Experimental results

composition, source, unit-cell volume
"AgBr (cubic, Fm-3m, 8 atoms per cell)", measured, "193.1 Å³, or 24.14 Å³ per atom"
"EuGa4 (tetragonal BaAl4-type, I4/mmm, 10 atoms per cell, 90 K, single crystal X-ray diffraction)", measured, "205.7 Å³, or 20.57 Å³ per atom"
"ErSi2Ru2 (I4/mmm, 10 atoms per cell, diffraction)", measured, "159.1 Å³, or 15.91 Å³ per atom"
"Co2HfGa (L2_1, Fm-3m, Z = 4)", measured, "219.5 Å³, or 13.72 Å³ per atom"